r2SCAN run on CaSn2N2 (No. 164) finished: formation energy = -0.39 eV per atom
LDA run on InAl2P2Sb (No. 156) finished: D(E) averaged from about 0.2 eV below to about 0.2 eV above EF = 0.143 states/eV per atom
PBEsol run on Mg3P2 (trimagnesium diphosphide) (No. 164), neutral vacancy on the Mg sublattice (V_Mg) (6-fold site), magnesium-rich, 30 atoms/cell (remark: doubtful) finished: formation energy E_f = 3.37 eV
B3PW91 run on Pb2SeS (No. 123) finished: theoretical VBM–CBM gap = 1.24 eV [lab value: PbS0.5Se0.5 (alloy, Fm-3m): band gap 0.33 eV (300 K)]
PBEsol run on Co (cobalt metal) (No. 139) finished: D(E) averaged from about 0.2 eV below to about 0.2 eV above EF = 1.280 states/eV per atom, ⟨vF⟩ = 3.501 10⁵ m/s, spin polarisation in the vicinity of the Fermi level = -78.31 %, largest atomic spin magnetic moment = 1.773 μB [lab value: Co (P63/mmc): ordered moment 1.71 μB (powder, for Co)]
r2SCAN run on Bi2ThO4F2 (No. 139) finished: net magnetic moment μ = 0.00 μB/atom
an independent-particle absorption spectrum (r²SCAN+rVV10, shifted to HSE06's gap) run on AgTiI5 (I-4) (remark: by direct transitions alone, 0.32 eV above the indirect gap) finished: threshold energy hν for an absorption coefficient of 1 per micron = 1.96 eV
r2SCAN run on SrZnNF (No. 166) finished: theoretical smallest valence-to-conduction band separation at the same k-point = 1.50 eV
PBEsol run on Sr7Pt3 (No. 186) finished: ρ_calc = 5.98 g cm⁻³, density of states at the Fermi level = 0.42 per eV per atom
r2SCAN run on ZrMnFePd5 (No. 107) finished: ρ_calc = 10.04 g cm⁻³, energy above the convex hull of competing phases = 62 meV per atom, cohesive energy of the solid = 4.80 eV per atom, density of states at the Fermi level = 0.20 per eV per atom
PBEsol run on ScInN2 (R-3m) finished: effective mass of electrons = 0.41 m₀
PBEsol run on SnP (tin monophosphide) (No. 51) finished: mean atomic volume = 26.1 Å³/atom